Calculations on ZnMg3O4 (Cm) with PBEsol yield a direction-averaged CLTE at room temperature of 4.532 10⁻⁶/K, a mode-averaged Grüneisen parameter at room temperature of 0.642, a CP(T = 300 K) of 150.16 J/(mol K) and a S(298.15 K) of 135.92 J/(mol K).
Calculations on Lu2PbSe4 (Cmc21) with PBEsol, quasi-harmonic to first order, at constant pressure, with the electrons' part, if any yield a molar heat capacity Cp at room temperature using the PBEsol functional of 172.2 J/(mol K).
With PBEsol, we obtain for rock-salt barium sulphide (BaS) (Fm-3m) a direction-averaged CLTE at room temperature of 12.92 10⁻⁶/K, a mode-averaged Grüneisen parameter at room temperature of 1.439, a CP(T = 300 K) of 48.88 J/(mol K) and a S(298.15 K) of 79.00 J/(mol K). Measurements on it find a linear thermal expansion coefficient of 12 10⁻⁶/K (cubic, 298 to 1273 K), a heat capacity of 49.4 J/(mol K) (298.15 K, evaluated compilation) and a standard entropy of 78.2 J/(mol K) (cubic, 298 K).
With PET-OMAD-S (machine-learned potential), we obtain for δ′-LiAl3 (Pm-3m) a softest optical mode frequency at q = 0 (negative if unstable) of 216.7 cm^-1, a direction-averaged CLTE at room temperature of 15.14 10⁻⁶/K, a mode-averaged Grüneisen parameter at room temperature of 1.174, a CP(T = 300 K) of 90.32 J/(mol K) and a S(298.15 K) of 97.44 J/(mol K).
Calculations on Pd4Nd8CaBa3O20 (I4) (element: Ca) with a learned potential, harmonic, at constant volume, on a structure that the potential relaxed and DFT didn't yield a harmonic heat capacity at 298 K by a learned potential of 752 J/(mol K).
Calculations on boron trioxide-II (B2O3) with r²SCAN, harmonic yield a ratio of the frequencies just above and just below the lowest phonon gap in r2SCAN (1 for a gapless spectrum) of 1, a zero-point energy (ZPE) calculated with r2SCAN of 135.0 meV atom⁻¹ and a DFT (r2SCAN) vibrational entropy at T = 298 K of 33.5 J/(mol K). In experiments on B2O3 (phase not stated), the standard entropy is 54 J/(mol K) (298 K).
Calculations on LaSrO2I (Cmcm) (temperature: 300) with self-consistent phonons (a learned potential corrected by r²SCAN, on DFT's structure as the potential relaxed it when warm) yield a vibrational free energy F_vib at room temperature (SCPH, r²SCAN-corrected ML potential) of -17.6 meV atom⁻¹, a S_vib (300 K, SCPH, r2SCAN-corrected MLIP) of 168.0 J/(mol K) and a lowest temperature of dynamical stability from SCPH with an r2SCAN-corrected MLIP of 0.0 K.
With a learned potential, harmonic, at constant volume, on a structure that the potential relaxed and DFT didn't, we obtain for VRbTeO6 (C2) a harmonic heat capacity at 298 K by a learned potential of 165.6 J/(mol K).
Calculations on Al2GaP3 (P3m1) with PET-OMAD-S (machine-learned potential) yield a softest optical mode frequency at q = 0 (negative if unstable) of 77.54 cm^-1, a direction-averaged CLTE at room temperature of 3.217 10⁻⁶/K, a basal-plane linear expansion coefficient α⊥ at room temperature of 2.795 10⁻⁶/K, a linear thermal expansion coefficient parallel to the c axis at room temperature of 4.060 10⁻⁶/K, a mode-averaged Grüneisen parameter at room temperature of 0.455 and a CP(T = 300 K) of 126.96 J/(mol K).
With a learned potential, harmonic, on a structure that the potential relaxed and DFT didn't, we obtain for GaPH2Br2 (Imm2) a first phononic band gap edge ratio from a machine-learned interatomic potential (upper/lower, 1 when there is no gap) of 1.5, a vibrational zero-point energy calculated with a machine learning force field of 98.2 meV atom⁻¹ and a harmonic lattice entropy at 298 K from ML force field phonons of 176.4 J/(mol K).
Calculations on B1 barium monoxide (BaO) (at 3 GPa) with PET-OMAD-S (machine-learned potential) yield a direction-averaged CLTE at room temperature of 13.04 10⁻⁶/K, a mode-averaged Grüneisen parameter at room temperature of 1.696, a CP(T = 300 K) of 47.78 J/(mol K) and a S(298.15 K) of 71.70 J/(mol K). When BaO (B1, Fm-3m) at ambient pressure is measured, the linear thermal expansion coefficient is 17.8 10⁻⁶/K (293 to 1148 K). When BaO (Fm-3m) at ambient pressure is measured, the Grüneisen parameter is 1.56, the heat capacity is 45.31 J/(mol K) (298 K) and the standard entropy is 70.2 J/(mol K) (298 K).
Calculations on BeCrO4 (I-4) (element: O) with r²SCAN, harmonic yield a ratio of the frequencies just above and just below the lowest phonon gap in r2SCAN (1 for a gapless spectrum) of 1.05, a zero-point energy (ZPE) calculated with r2SCAN of 91.0 meV atom⁻¹, a DFT (r2SCAN) vibrational entropy at T = 298 K of 102.0 J/(mol K), an oxygen phonon band centre ωav (r2SCAN) of 465 cm^-1 and a ⟨F⟩_O (r²SCAN) of 308 N/m.
Calculations on strontium hydroxide (Sr(OH)2) (Pnma) with r²SCAN+rVV10, quasi-harmonic to first order, at constant pressure, with the electrons' part, if any yield a r2SCAN isobaric heat capacity at room temperature of 84.5 J/(mol K). Measurements on it find a heat capacity of 74.9 J/(mol K) (298 K).
Calculations on LiCl·6H2O (C2) with r²SCAN+D3, harmonic yield a ratio of the frequencies just above and just below the lowest phonon gap in r2SCAN (1 for a gapless spectrum) of 1.48, a zero-point energy (ZPE) calculated with r2SCAN of 216.3 meV atom⁻¹, a DFT (r2SCAN) vibrational entropy at T = 298 K of 266 J/(mol K) and a harmonic heat capacity CV at 298 K (r2SCAN) of 248 J/(mol K).
With r²SCAN+rVV10, harmonic, we obtain for calcium hexafluorozirconate (CaZrF6) (P21/m) a ratio of the frequencies just above and just below the lowest phonon gap in r2SCAN (1 for a gapless spectrum) of 1, a zero-point energy (ZPE) calculated with r2SCAN of 54.8 meV atom⁻¹, a DFT (r2SCAN) vibrational entropy at T = 298 K of 171.2 J/(mol K) and a harmonic heat capacity CV at 298 K (r2SCAN) of 165.6 J/(mol K).
With harmonic phonons (r²SCAN, with PBE+U's Born charges), we obtain for WCuBa2O6 (I4/mmm) a DFT (r2SCAN) vibrational entropy at T = 298 K of 243 J/(mol K), a r2SCAN minimum phonon frequency ω_min over cell-doubling modes (< 0 if imaginary) of 64 cm^-1, a r2SCAN wavenumber of the highest optical mode at Γ excluding the non-analytical term of 820 cm^-1, a mode-averaged phonon frequency ω_avg from the r2SCAN meta-GGA of 301 cm^-1, a zero-point energy (ZPE) calculated with r2SCAN of 56.1 meV atom⁻¹ and a largest imaginary phonon frequency (r2SCAN, given as negative, 0 if none) of 0 cm^-1. In the lab, WCuBa2O6 (I4/m) shows a highest zone-centre phonon of 836.5 cm⁻¹ (polycrystal, 295 K, Raman).
With PBEsol, we obtain for ilmenite cadmium metastannate (CdSnO3) a softest optical mode frequency at q = 0 (negative if unstable) of 104.1 cm^-1, a direction-averaged CLTE at room temperature of 7.434 10⁻⁶/K, a mode-averaged Grüneisen parameter at room temperature of 1.219, a CP(T = 300 K) of 100.90 J/(mol K) and a S(298.15 K) of 110.85 J/(mol K).
Calculations on Tm2CdGe2 (P4/mbm) with PBEsol, harmonic, at constant volume yield a vibrational heat capacity at 298 K from PBEsol harmonic phonon calculations of 120.5 J/(mol K).
With a learned potential, harmonic, at constant volume, on a structure that the potential relaxed and DFT didn't, we obtain for CuBe (Cmcm) a harmonic heat capacity at 298 K by a learned potential of 40.8 J/(mol K).
Calculations on lead metatantalate (PbTa2O6) (P-31m) with PBEsol yield a softest optical mode frequency at q = 0 (negative if unstable) of 22.60 cm^-1, a ⟨ε∞⟩ of 5.204, a direction-averaged CLTE at room temperature of 9.016 10⁻⁶/K, a mode-averaged Grüneisen parameter at room temperature of 1.086, a CP(T = 300 K) of 175.86 J/(mol K) and a S(298.15 K) of 222.39 J/(mol K).
Calculations on NdGaSb2 (C2221) with PBEsol, quasi-harmonic to first order, at constant pressure, with the electrons' part, if any yield a molar heat capacity Cp at room temperature using the PBEsol functional of 99.6 J/(mol K).
With PBE, we obtain for rock-salt strontium telluride (SrTe) a direction-averaged CLTE at room temperature of 16.56 10⁻⁶/K, a mode-averaged Grüneisen parameter at room temperature of 1.500, a CP(T = 300 K) of 50.12 J/(mol K) and a S(298.15 K) of 94.08 J/(mol K).
With PBEsol, we obtain for cubic zinc telluride (ZnTe) (at 4.5 GPa) a CP(T = 300 K) of 47.70 J/(mol K) and a S(298.15 K) of 79.46 J/(mol K). Experiment gives ZnTe (sphalerite, F-43m) at ambient pressure a heat capacity of 51 J/(mol K) (298 K). Experiment gives ZnTe (zincblende, F-43m) at ambient pressure a standard entropy of 77.8 J/(mol K) (298 K).
With PBEsol, we obtain for HgCd3Se4 (P-43m) a direction-averaged CLTE at room temperature of 3.455 10⁻⁶/K, a mode-averaged Grüneisen parameter at room temperature of 0.383, a CP(T = 300 K) of 193.20 J/(mol K) and a S(298.15 K) of 358.96 J/(mol K).
With PET-OMAD-S (machine-learned potential), we obtain for NiOs3Al4 (Im-3m) a direction-averaged CLTE at room temperature of 7.779 10⁻⁶/K, a mode-averaged Grüneisen parameter at room temperature of 1.802, a CP(T = 300 K) of 179.20 J/(mol K) and a S(298.15 K) of 209.52 J/(mol K).
With PBEsol, quasi-harmonic to first order, at constant pressure, we obtain for Al3VB4 (R-3m) a molar heat capacity Cp at room temperature using the PBEsol functional of 146.4 J/(mol K).
With r²SCAN+rVV10, harmonic, we obtain for HfPtPdS6 (P3m1) a ratio of the frequencies just above and just below the lowest phonon gap in r2SCAN (1 for a gapless spectrum) of 1, a zero-point energy (ZPE) calculated with r2SCAN of 44.3 meV atom⁻¹ and a DFT (r2SCAN) vibrational entropy at T = 298 K of 234.0 J/(mol K).
Calculations on L12 yttrium trialuminide (YAl3) (element: Al) with PBEsol, harmonic yield an edge ratio ν_high/ν_low of the lowest-frequency vibrational band gap calculated with PBEsol (1 if no gap opens) of 1.08, an E_ZPE from PBEsol phonons of 39.6 meV atom⁻¹, a vibrational entropy at 298 K (PBEsol) of 106.8 J/(mol K), a PBEsol aluminum phonon band center of 224 cm^-1, an aluminum mean force constant ⟨F⟩ calculated with PBEsol of 85 N/m and an Al RMS thermal displacement per Cartesian direction at 0 K from PBEsol of 0.0554 Å.
Calculations on NaCo4Se4 (Cmmm) (double counting: fixed, kelvin: 600) with PBEsol+DMFT at 600 K with a fixed double counting yield a magnetic-ion contribution to the states at the poorer edge of the DMFT gap (0 if there is no gap or a wide band sets it) of 0.0 % and an electronic heat capacity coefficient by DMFT of 87.3 mJ/(mol K²).
With PBEsol, harmonic, at constant volume, we obtain for Tc2WCsAs3 (P21/m) a vibrational heat capacity at 298 K from PBEsol harmonic phonon calculations of 164.5 J/(mol K).
Calculations on IrGe (Pnma) with PBEsol, quasi-harmonic to first order, at constant pressure, with the electrons' part, if any yield a molar heat capacity Cp at room temperature using the PBEsol functional of 48.6 J/(mol K).
With PET-OMAD, anharmonic (SCPH), at 300 K (on a structure that the potential relaxed and DFT didn't), we obtain for In2Mg (I4/mmm) (temperature: 300) a V(300 K) from SCPH with an ML potential of 24.16 A^3/atom and a lattice vibrational entropy at room temperature (SCPH, ML force field) of 141.6 J/(mol K).